Task: estimate the r2SCAN meta-GGA result for cubic thorium dodecaboride (Fm-3m).
Answer: plasma frequency 5.89 eV, rms Fermi velocity 9.80 ×10⁵ m/s and resistivity times mean free path 13.9 ×10⁻¹⁶ Ω m²

Task: estimate the r2SCAN meta-GGA result for tetragonal C2TaTi (P4/mmm).
Answer: states at Fermi level with spin-orbit coupling 0.29 per eV per atom and cohesive energy with spin-orbit coupling 7.75 eV/atom

Task: estimate the r2SCAN+U result for cubic Ba4MnO12Sn3 (Im-3m) (calculated at 300 K).
Answer: frequency below which heat is carried (50%) 66 cm-1 and frequency below which heat is carried (90%) 217 cm-1

Task: estimate the SCAN+rVV10 result for Nb4Al (Fmmm) (+0.75% uniaxial strain along [001]).
Answer: density of states within about 0.2 eV of the Fermi level 0.920 states/eV per atom

Task: estimate the r2SCAN meta-GGA result for monoclinic Ir2PSn (P2_1/c).
Answer: field gradient Vzz (Sn) 17.5 ×10²¹ V/m², field gradient's asymmetry (Sn) 0.14, field gradient Vzz (P) -5.90 ×10²¹ V/m² and field gradient's asymmetry (P) 0.82

Q: What does r2SCAN+rVV10 give for Fm-3m TaC(100) on P-1 HfZrO4(001) [baddeleyite (001)]?
A: The shortest distance across is 2.02 Å and the interface dipole is -0.866 eV.

Task: estimate the HSEsol result for orthorhombic thallium titanyl phosphate (Pna2_1).
Answer: lattice constant a 12.850 Å, lattice constant b 6.445 Å and lattice constant c 10.485 Å
In the lab, it shows a = 12.906, b = 6.468, c = 10.519 Å (293 K, diffraction, on the paper's own axes).

Q: What does r2SCAN meta-GGA give for cubic CaO6SrTiZr (F-43m)?
A: The energy above hull is 86 meV/atom, the cohesive energy is 6.57 eV/atom and the density is 4.70 g/cm³.

Task: estimate the r2SCAN meta-GGA result for La3CrWO6S3 (P63/m).
Answer: shear modulus 59.3 GPa, Young's modulus 151 GPa, Poisson ratio 0.27, density 6.53 g/cm³, hydrostatic bulk modulus 110 GPa and universal anisotropy index 0.07

Task: estimate the r2SCAN+rVV10 result for rhombohedral As8Ir8Se5Te3 (R3).
Answer: energy of formation -0.56 eV per atom

Task: estimate the Tersoff (force field) result for 87R-carborundum (R3m) (+0.8% biaxial strain parallel to (0001)).
Answer: energy relative to the unstrained cell 2.406 meV/atom and mean in-plane stress, positive in tension 4.593 GPa

Task: estimate the r2SCAN+rVV10 result for monoclinic Ca5MgSe6 (C2/m) (calculated at 300 K).
Answer: median free path (heat carriers) 39 nm, median speed (heat carriers) 2.6 km/s and median lifetime (heat carriers) 14 ps

Task: estimate the r2SCAN meta-GGA result for CdEr2S4 spinel (calculated at 300 K).
Answer: frequency below which heat is carried in 100 nm grains (50%) 46 cm-1 and frequency below which heat is carried in 100 nm grains (90%) 115 cm-1

Task: estimate the r2SCAN meta-GGA result for YCu3Ga2 (P63/mmc).
Answer: states at the Fermi level per eV per atom of its element (Y 4d) 0.85, states at the Fermi level per eV per atom of its element (Cu 3d) 0.11, states at the Fermi level per eV per atom of its element (Ga 4s) 0.035 and states at the Fermi level per eV per atom of its element (Ga 4p) 0.42

Task: estimate the r2SCAN meta-GGA result for monoclinic AuGa4Pd2 (C2/m).
Answer: field gradient Vzz (Pd) -8.34 ×10²¹ V/m², field gradient's asymmetry (Pd) 0.63, quadrupole coupling size (Pd) 133 MHz and highest NQR line (Pd) 37.4 MHz

Q: What does LAK give for tetragonal ordered Ba0.8Ca0.2O (I4/m) (remark: doubtful: it includes the strain energy of another functional's geometry)?
A: The energy of formation is -2.83 eV per atom.

Task: estimate the r2SCAN+rVV10 result for GaAlBi2 (R3m).
Answer: highest mode slope 7.5 cm-1/GPa, highest mode Gruneisen parameter 1.18, least Gruneisen parameter of modes from 50 cm-1 1.0 and bulk modulus 46 GPa

Task: estimate the r2SCAN meta-GGA result for tetragonal P2Ru2Yb (I4/mmm) (remark: without LO-TO splitting).
Answer: top optical phonon 402 cm⁻¹

Task: estimate the r2SCAN meta-GGA result for orthorhombic Al8Co2Sm (Pbam).
Answer: nearest neighbours (Co–Al) 2.31 Å and nearest neighbours (Sm–Al) 3.11 Å

Task: estimate the r2SCAN meta-GGA result for monoclinic CLaMn2ScSi2 (Cm).
Answer: states at the Fermi level per eV per atom of its element (La 5d) 0.35, states at the Fermi level per eV per atom of its element (La 4f) 0.051, states at the Fermi level per eV per atom of its element (Sc 3d) 0.39, states at the Fermi level per eV per atom of its element (Mn 3d) 0.56, states at the Fermi level per eV per atom of its element (Si 3p) 0.22 and states at the Fermi level per eV per atom of its element (C 2p) 0.089

Task: estimate the DFT (PBEsol) result for tetragonal AuCFeSc2 (P4/mmm) (at 4 GPa).
Answer: lowest optical phonon at the zone centre (negative if imaginary) 64.71 cm⁻¹

Task: estimate the r2SCAN meta-GGA result for the 121Sb Mössbauer spectrum of SrPd2GaSb (P4/nmm).
Answer: isomer shift against InSb (Sb) 1.29 mm/s, quadrupole coupling (Sb) -3.25 mm/s, field gradient Vzz (Sb) 7.42 ×10²¹ V/m² and field gradient's asymmetry (Sb) 0.00

Q: What does r2SCAN meta-GGA give for tetragonal Cu2LiSe4V (P-42m)?
A: The electron mass (in the ab plane) is 4.9 m_e and the electron mass (along c) is 1.8 m_e.

Q: What does r2SCAN meta-GGA give for Sr6Sn2N (Fm-3m)?
A: The volume is 32.8 Å³ per atom.

Task: estimate the vdW-DF2 result for tetragonal CaSe2Sn (P4/mmm).
Answer: volume 29.5 Å³ per atom

Task: estimate the r2SCAN meta-GGA result for tetragonal CrNbRuV (P4mm).
Answer: resistivity times mean free path along worst axis 16.0 ×10⁻¹⁶ Ω m² and spin polarisation of current 2 %

Q: What does r2SCAN meta-GGA give for Sr2Ir3Ga9 (C2/c)?
A: The electrons per atom (filled shells, Ir 5d) is 8.1, the band centre from the Fermi level (filled shells, Ir 5d) is -2.89 eV, the electrons per atom (filled shells, Ga 4s) is 1.1, the band centre from the Fermi level (filled shells, Ga 4s) is -6.60 eV, the electrons per atom (filled shells, Ga 4p) is 2.2 and the band centre from the Fermi level (filled shells, Ga 4p) is -3.62 eV.

Q: What does r2SCAN meta-GGA give for tetragonal HfNb2O10W (P4mm)?
A: The mean electron mass is 0.91 electron masses.

Task: estimate the r2SCAN+rVV10 result for monoclinic silicon monotelluride (Cm).
Answer: hole mass (at 8° from c) 0.20 m_e, hole mass (at 8° from the normal to the bc plane) 1.1 m_e and hole mass (along b) 3.8 m_e

Q: What does r2SCAN+rVV10 give for amorphous GeSbTeSe (atomic ratio Ge:Sb:Te:Se = 14:30:16:40) (remark: a learned potential made the glass)?
A: The density is 5.215 g/cm³, the Young's modulus is 19.910 GPa, the mean coordination is 2.703, the mean bond length is 2.652 Å and the formation energy is -0.109 eV/atom.

Task: estimate the r2SCAN+rVV10 result for monoclinic C11H11NO2 (P2_1).
Answer: energy above hull 147 meV/atom, cohesive energy 5.06 eV/atom and density 1.43 g/cm³

Q: What does r2SCAN+U give for Mg30ZnNiO32 (P4/mmm)?
A: The hole mass (in the ab plane) is 2.5 m_e and the hole mass (along c) is 47 m_e.